DFT results

[GGA-PBEsol] Mg3Be3Se5Te in P3m1: static dielectric constant = 8.2
[r²SCAN] largely disordered Lu3Pd on amorphous ZrO2 with 2 O/nm² between them (remark: a learned potential made the glass; this method failed its lab check): effective work function = 3.342 eV
[r²SCAN+rVV10 with HSE06 band edges] Ba2GaGeN in P21/m, No. 11, vacant Ge site (Va(Ge)), in the growth that favours it most (remark: further charges may be stable): formation energy with Fermi level in mid gap = 0.75 eV
[r²SCAN] 4H-PbI2: powder d = 1.81 pm/V, largest d with pump and harmonic polarised alike = 2.35 pm/V, Miller ratio = 0.019 pm/V
[r²SCAN] La3GaSi in P21/m: field gradient Vzz (Ga) = -4.41 ×10²¹ V/m², field gradient's asymmetry (Ga) = 0.47, quadrupole coupling size (Ga) = 18.2 MHz, highest NQR line (Ga) = 9.44 MHz, field gradient Vzz (Si) = -2.00 ×10²¹ V/m², field gradient's asymmetry (Si) = 0.34
[r²SCAN+rVV10 shifted to the HSE06 gap] C22H13IO2 in P-1, No. 2: refractive index at 589 nm (at 14° from b) = 1.81, refractive index at 589 nm (at 16° from a) = 1.91, refractive index at 589 nm (at 7° from c) = 2.07
[r²SCAN] C11b WSi2, dilute Ge impurity (remark: it replaces Si; with a chemical potential of -0.46 eV for the replaced atom): heat of solution from its element = 0.35 eV
[MEAM (force field)] Ti in R-3m, No. 166: volume = 17.6 Å³/atom [experimental value: Ti (P63/mmc): volume = 17.66 Å³/atom (diffraction)]
[PBEsol+DMFT] FeCoP4 (iron cobalt phosphide) in P2/m, No. 10, B replacing P (B(P)) (next to 2 Co, 1 Fe and 1 P), 1 in 16: largest lasting moment of a d shell in the paramagnet = 0.190 μB, largest instantaneous moment of a d shell = 1.594 μB
[r²SCAN + SOC] SrErCuS3 (strontium erbium copper sulfide) in Cmcm, No. 63, CB electrons: Seebeck coefficient at 900 K (doping 1e+18 per cm³) = -588 μV/K, Seebeck coefficient at 900 K (doping 1e+19 per cm³) = -390 μV/K, Seebeck coefficient at 900 K (doping 1e+20 per cm³) = -201 μV/K, Seebeck coefficient at 900 K (doping 1e+21 per cm³) = -64 μV/K
[HSE06 + SOC] beta-AgBiSe2, CB electrons: Seebeck coefficient at 600 K (doping 1e+18 per cm³) = -70 μV/K, Seebeck coefficient at 600 K (doping 1e+19 per cm³) = -271 μV/K, Seebeck coefficient at 600 K (doping 1e+20 per cm³) = -134 μV/K, Seebeck coefficient at 600 K (doping 1e+21 per cm³) = -61 μV/K
[r²SCAN] Ni4Cu3Si in I4/mmm: formation energy = -0.17 eV/atom
[r²SCAN] Re3Fe13 in Amm2: volume = 12.2 Å³/atom
[r²SCAN+rVV10] Fm-3m VN(100)/P4/nmm PbBrF(001) interface (remark: this method failed a lab check: work of separation): work of separation = 0.50 J/m²
[r²SCAN+rVV10] C20H18O8 in P-1, No. 2: mean Bader charge (C) = 0.33 e, mean Bader charge (H) = 0.16 e, mean Bader charge (O) = -1.18 e
[N12] AgAu intermetallic in Pmma, No. 51: lowest optical phonon at the zone centre (negative if imaginary) = 59.99 cm⁻¹
[r²SCAN+rVV10] Rh3SeI7 in P3m1, No. 156: mean Bader charge (Rh) = 0.30 e, mean Bader charge (Se) = -0.12 e, mean Bader charge (I) = -0.11 e
[HISS] Rh3CuZn2 intermetallic in Cmmm, No. 65, (010) slab, 18.9 Å film (remark: doubtful: it includes the strain energy of another functional's geometry): surface energy = 1.75 J/m2
[r²SCAN] α-CaAlF5: electron Frohlich coupling = 3.85, electron polaron binding = 251 meV, electron polaron mass = 1.4 m_e, hole Frohlich coupling = 13.2, mean longitudinal polar phonon = 62 meV
[r²SCAN] PtAg3Au4 intermetallic in I4/mmm, No. 139: permittivity at 633 nm (ε1) = -9.9, permittivity at 633 nm (ε2) = 11
[r²SCAN+rVV10] I4/mcm Hf2Si(001)/P42/mnm RuO2(110) interface: work of separation = 5.71 J/m², shortest distance across = 2.03 Å, contact potential = -1.05 eV
[r²SCAN+rVV10] Ga2CrTe4 (gallium chromium telluride) in P-3m1, No. 164: elastic constant (C11) = 66.0 GPa, elastic constant (C12) = 30.1 GPa, elastic constant (C13) = 14.2 GPa, elastic constant (C33) = 49.5 GPa, elastic constant (C14) = 4.4 GPa
[r²SCAN+U] La2MgVO6 (lanthanum magnesium vanadium oxide) in P21/c, No. 14: electron effective mass = 3.80 m_e
[r²SCAN] NiPd5Au2 intermetallic in Pbam, No. 55: mean Bader basin volume (Ni) = 11.2 Å³, mean Bader basin volume (Pd) = 15.1 Å³, mean Bader basin volume (Au) = 17.3 Å³
[r²SCAN] Tl/β-Ga2O3(-201) stack: interface energy = 1.00 J/m²
[r²SCAN+rVV10] Pnnm CrB4(001)/I-42d AgAlTe2(101) interface: shortest distance across = 2.24 Å, interface dipole = 0.228 eV
[r²SCAN+rVV10] C8H16CuF6N4O4V in P2/c, No. 13: mean Bader basin volume (F) = 15.2 Å³
[r²SCAN+U] Ca2MnO4 (calcium manganese oxide) in I41/acd, No. 142 (remark: without LO-TO splitting): highest zone-center phonon = 838 cm-1
[r²SCAN] Sc6SiTe3Se2 in C2/m, No. 12: states at the Fermi level = 0.52 per eV per atom
[r²SCAN] Sc2VC3 (scandium vanadium carbide) in Pbam, No. 55: magnetic moment = 0.00 μB/atom
[r²SCAN + SOC] AlB2-type HfB2 in P6/mmm, No. 191, CB electrons (remark: The undoped crystal's own electrons and holes change the coefficient by 10 μV/K or more up to 10²¹ per cm³ at 300 K, up to 10²¹ at 600 K and up to 10²¹ at 900 K, and the second set's often at heavier doping and lower temperature too. Those values hang on the overlap, and on giving electrons and holes the same relaxation time. r2SCAN can close a real gap. HSE06 gives these bands no gap): highest power factor over relaxation time (300 K) = 5.1 ×10¹⁰ W/(m K² s), highest power factor over relaxation time (600 K) = 21 ×10¹⁰ W/(m K² s), highest power factor over relaxation time (900 K) = 45 ×10¹⁰ W/(m K² s)
[r²SCAN+rVV10] SrZnBi2 intermetallic in I4/mmm, No. 139: field gradient Vzz (Sr) = 0.86 ×10²¹ V/m², field gradient's asymmetry (Sr) = 0.00, quadrupole coupling size (Sr) = 6.36 MHz, highest NQR line (Sr) = 1.06 MHz, field gradient Vzz (Zn) = -1.46 ×10²¹ V/m², field gradient's asymmetry (Zn) = 0.00